Simulation summary

Compound  Space group  System  Functional  Remark  Result  lab value
S1 Se1 Zn2  P-4m2  substitutional vanadium impurity at the zinc site, in the growth that favours it most  r2SCAN with HSE06 band edges  -  formation energy with Fermi level at valence band top (charge +3) 0.36 eV; formation energy with Fermi level at valence band top (charge +2) -0.13 eV; formation energy with Fermi level at valence band top (charge +1) -0.28 eV; formation energy with Fermi level at valence band top (charge 0) 1.27 eV; formation energy with Fermi level at valence band top (charge -1) 4.39 eV  -
Co1 Ir2 Rh2  Immm  -  r2SCAN meta-GGA  -  elastic constant (C11) 566 GPa; elastic constant (C12) 199 GPa; elastic constant (C13) 137 GPa; elastic constant (C22) 443 GPa; elastic constant (C23) 222 GPa; elastic constant (C33) 534 GPa  -
Au3Ag2In  Pmmn  -  HISS  -  computed band gap 0.00 eV  -
Au(111)/rock salt-type ZrN(001) interface  -  -  r2SCAN+rVV10  -  work of separation 2.35 J/m²; work of adhesion (at most twice the metal's surface energy) 2.35 J/m²; contact angle 22.6 degrees; spacing 2.65 Å  -
interface of InP with In0.3125Al0.6875P0.5625Sb0.4375 (substrate: InP(001))  -  -  HSE06 with spin–orbit coupling  -  hole barrier from the first layer into the second -0.448 eV; computed first layer's gap 1.384 eV; computed second layer's gap 1.467 eV  -
N1 O1 Ta1  C2/m  nitrogen self-interstitial (N_i), in the growth that favours it most  r2SCAN with HSE06 band edges  further charges may be stable  formation energy with Fermi level in mid gap 2.95 eV  -
Br6 Cs2 Hg1 Sn1(11-20) slab  R-3  12.0 Å film  HISS  doubtful: it includes the strain energy of another functional's geometry  surface energy 0.06 J/m²  -
Se4 Si1 Zn2  I-42m  negative charge carriers (e⁻)  r2SCAN with spin–orbit coupling  -  highest power factor over relaxation time (300 K) 4.8 ×10¹⁰ W/(m K² s); highest power factor over relaxation time (600 K) 19 ×10¹⁰ W/(m K² s); highest power factor over relaxation time (900 K) 41 ×10¹⁰ W/(m K² s)  -
Ca1 Fe1 Sn3  I4mm  -  r2SCAN meta-GGA  -  resistivity times mean free path along worst axis 24.5 ×10⁻¹⁶ Ω m²; spin polarisation of current 44 %  -
Ga1 P3 Sr3  Pnma  -  HSE06 hybrid DFT  -  computed least direct gap 1.18 eV; computed band gap with spin-orbit coupling 1.17 eV  -
K1 S3 V1  P21/m  -  r2SCAN+rVV10  -  mean Bader basin volume (K) 20.6 Å³; mean Bader basin volume (V) 9.2 Å³; mean Bader basin volume (S) 30.0 Å³  -
Cl1 O3 Se1 Y1  Pnma  -  r2SCAN meta-GGA  -  mean electron effective mass 3.90 electron masses  -
Cs2 O6 Pd1 Se2  C2/m  -  r2SCAN meta-GGA  -  field gradient Vzz (Cs) -2.03 ×10²¹ V/m²; field gradient's asymmetry (Cs) 0.67; quadrupole coupling size (Cs) 0.169 MHz; highest NQR line (Cs) 0.034 MHz; field gradient Vzz (Se) -33.8 ×10²¹ V/m²; field gradient's asymmetry (Se) 0.08  -
Se1 Sn2 Te1  -  2D sheet  DFT (PBEsol)  -  ionization potential 4.04 eV  -
tetragonal PtO  -  -  r2SCAN meta-GGA  -  volume 12.9 Å³ per atom  volume 12.34 Å³/atom (diffraction)
C18H10FeN6Pd  Pnnm  -  r2SCAN+rVV10  -  field gradient Vzz (Fe) -2.30 ×10²¹ V/m²; field gradient's asymmetry (Fe) 0.80  -
Ce1 Mg1 Pt1  P-62m  -  r2SCAN meta-GGA  -  colour CIELAB (L*) 79; colour CIELAB (b*) 9; colour CIELAB (C*) 9  -
S1 Se1 Si1  Ima2  at 6 GPa  evGW@r2SCAN  -  computed band gap 3.36 eV  -
Cu2 Te3 Zr1  C2/m  substitutional nitrogen impurity at the tellurium site (N_Te), site 4i at 0.08 0 0.82  r2SCAN+rVV10 with HSE06 band edges  -  transition level above valence band (0/-1) 0.02 eV; transition level below conduction band (0/-1) 0.28 eV  -
S2 Sc6 Se3 Te1  C2/m  -  r2SCAN meta-GGA  -  mean Bader basin volume (Sc) 11.5 Å³; mean Bader basin volume (Te) 34.2 Å³; mean Bader basin volume (Se) 29.8 Å³; mean Bader basin volume (S) 25.8 Å³  -
ZnPtF6(11-20) grown on NaCl(100)  -  -  r2SCAN+rVV10 with HSE06 band edges  -  valence offset (film less substrate) -1.44 eV; conduction offset (film less substrate) -3.86 eV  -
Cu2 Se1 Te2  P-1  -  r2SCAN meta-GGA  -  plasma energy in r2SCAN 2.01 eV; resistivity at 300 K of a square wire 8 nm wide in r2SCAN 148.5 μΩ cm; phonon-limited resistivity at 77 K by Ziman's formula in r2SCAN 30.30 μΩ cm; Drude lifetime of the electrons at 300 K in r2SCAN 8.8 fs; rise of the phonon-limited resistivity with temperature at 300 K in r2SCAN 0.341 % per K; ratio of the highest to the lowest resistivity by direction in r2SCAN 5.74  -
Ga2 Sb1 Se4  P4/nnc  antimony vacancy defect (Vac_Sb)  r2SCAN+rVV10 with HSE06 band edges  -  transition level above valence band (-1/-2) 1.44 eV; transition level below conduction band (-1/-2) 1.04 eV; transition level above valence band (-2/-3) 1.76 eV; transition level below conduction band (-2/-3) 0.72 eV  -
Rh(100)/1L-WSe2 junction  -  -  r2SCAN+rVV10  -  unrelaxed work of separation 1.320 J/m²; spacing 2.353 Å; work function of the contact 5.197 eV; change of vacuum level on adding the sheet -0.802 eV  -
Ag7 Co1  I4/mmm  -  optB86b-vdW  not the ground state; doubtful: it includes the strain energy of another functional's geometry  formation energy 0.18 eV per atom  -
Al2 Ga2 S3 Te3  Cm  -  HSE06+D3(BJ)  doubtful  mean electron effective mass 0.42 electron masses  -
C15H11BrN2O  P-1  -  r2SCAN+rVV10 shifted to the HSE06 gap  -  refractive index at long wavelengths 1.86; electronic permittivity 3.47; refractive index at 589 nm 1.94; birefringence at long wavelengths 0.500; birefringence at 589 nm 0.602; Abbe number 14  -
ThTe2Br2  C2/m  -  r2SCAN+rVV10  -  computed least direct gap 0.61 eV; computed band gap with spin-orbit coupling 0.37 eV  -
Ba1 Ge4 N7 Y1  P63mc  p-type transport  HSE06 with spin–orbit coupling  -  highest power factor over relaxation time (300 K) 20 ×10¹⁰ W/(m K² s); highest power factor over relaxation time (600 K) 30 ×10¹⁰ W/(m K² s); highest power factor over relaxation time (900 K) 37 ×10¹⁰ W/(m K² s)  -
Cd3 Mg1 S4  P-43m  -  a thermal average over PBEsol's bands (fitted to HSE06's, with spin-orbit coupling)  -  holes' conductivity mass on HSE06's bands 1.192 mₑ  -
C5H12Cl2N4OZn  P-1  at 3 GPa  DFT-LDA  -  mean electron effective mass 2.29 electron masses  -
VN(100) on CuGaO2(01-12)  -  -  r2SCAN+rVV10  -  shortest distance across 2.00 Å; interface dipole -0.647 eV  -